DFT results

Compound; Symmetry; Case; Method; Remark; Result; experiment
Hg₂ZnTe₃; Cm; Cd at the Zn position (Cd_Zn), 1 in 5; PBEsol+D3(BJ); doubtful: it includes the strain energy of another functional's geometry; substitutional energy 0.10 eV; -
L12 PtNi3; Pm-3m; (111) surface, 8.3 Å film; PBEsol; -; surface energy γ 2.09 J/m^2; -
Ca₃GeN; Pm3̄m; -; PET-OMat-S (machine-learned potential); -; "GH 37.06 GPa; Hill Young's modulus EH 90.31 GPa; elastic stiffness coefficient c11 101.2 GPa; elastic stiffness coefficient c12 29.56 GPa; elastic stiffness coefficient c44 37.90 GPa; Poisson's ratio (Voigt–Reuss–Hill average) 0.218"; -
Ta2Si2CN4; P-3m1; -; r2SCAN+rVV10; -; "optical transmission window width above the lowest-energy plasmon 0.00 eV; width of the energy window where the principal components of Re ε differ in sign 1.52 eV; chroma in the L*a*b* color space 6; CIELAB L* 57; red–green coordinate a* -1; CIE b* -6"; -
SrS2; I4/mcm; -; HSE06; -; theoretical smallest valence-to-conduction band separation at the same k-point 3.02 eV; -
chalcopyrite CdGeP2; I-42d; -; PBE; -; directionally averaged hole effective mass (harmonic mean) 0.157 m_0; -
K₂TaNbO₆; Cm; -; r2SCAN; -; static k value 71.2; KTa0.50Nb0.50O3 (alloy): static permittivity = 290 (at 12.5 GHz, 350 nm film on R-plane sapphire, resonant cavity)
Sr₃SnSe₄; Pmm2; -; r2SCAN+rVV10; -; formation energy -1.88 eV per atom; -
CsTaI₆; R3̄; -; rev-vdW-DF2; the crystal is unstable; decomposition energy for loss of solid I 0.42 eV per I atom; -
Mg2NCl; R-3m; -; r2SCAN+rVV10; -; formation energy -1.45 eV per atom; -
CsKMg2F6; Fm-3m; -; r2SCAN; -; "direction-averaged CLTE at 300 K (full QHA with r2SCAN) 21.7 ppm/K; absolute ratio of negative- to positive-Grüneisen mode contributions to thermal expansion at 300 K, calculated with r²SCAN 0.0 %"; -
LuUO₄; Fddd; -; r2SCAN; -; mean atomic volume 12.5 Å³/atom; -
Na₅Ru₃O₁₀; C2/m; -; r2SCAN; -; magnetic moment per atom 0.00 μ_B/atom; -
zinc-blende boron monophosphide; -; at 5 GPa; PBEsol; -; "directionally averaged hole effective mass (harmonic mean) 0.278 m_0; GH 169.8 GPa; Hill Young's modulus EH 391.4 GPa; elastic stiffness coefficient c11 368.4 GPa; elastic stiffness coefficient c12 97.34 GPa"; BP (F-43m) at ambient pressure: shear modulus = 136 GPa, Young's modulus = 324 GPa, C11 = 354 GPa (single crystal, picosecond interferometry at room temperature), C12 = 100 GPa (293 K)
HgIn; R3̄m; -; LDA+SOC; -; theoretical Eg 0.00 eV; band gap = 0 eV (a metal, no gap)
BaLaGa; Pmmn; -; r2SCAN+rVV10; -; mean atomic volume 39.5 Å³/atom; -
antifluorite disodium oxide; -; at 2.5 GPa; PBEsol; -; "Poisson's ratio (Voigt–Reuss–Hill average) 0.252; polycrystalline longitudinal sound velocity 6.484 km s⁻¹; aggregate shear-wave velocity VS 3.736 km s⁻¹; Debye temperature ΘD from the average sound velocity 519.3 K"; -
Bi2Pd2O7; Fd-3m; -; r2SCAN; -; formation energy -0.87 eV per atom; -
RbCdAs₃O₆; Pbcm; -; r2SCAN; -; magnetic moment per atom 0.00 μ_B/atom; -
Sc₂Ti₂Ru₇As₆; Fmmm; -; r2SCAN; -; "mass per unit volume 8.60 g/cc; cohesive energy (E_coh) 5.35 eV per atom; DOS at the Fermi level 0.73 per eV per atom"; -
BaGaSiH; P3m1; -; PBEsol; -; "length of lattice vector a 4.249 Å; unit-cell parameter c 5.088 Å; mass per unit volume 4.929 g/cc; mean nearest-neighbour distance 2.124 Å"; a = 4.301, c = 5.27 Å (diffraction)
CeNi₂GeP; I4mm; -; the free ion's multiplets; -; effective magnetic moment of the free f ion at 300 K 2.6 μ_B; -
wurtzite cuprous chloride; -; -; HSE06; -; theoretical Eg 2.46 eV; CuCl (γ, F-43m): band gap = 3.39 eV
LiOsBr2F4; I4/m; -; r2SCAN; -; theoretical Eg 1.08 eV; -